Formula & Symmetry & Case & Functional & Volume [Å³ per atom] & measured \\
\hline
AlB2-type zirconium boride & P6/mmm, no. 191 & -2% strain applied along the [0001] axis & HSE06 hybrid DFT & 10 & unstrained ZrB2 (P6/mmm): volume = 10.18 Å³/atom (diffraction) \\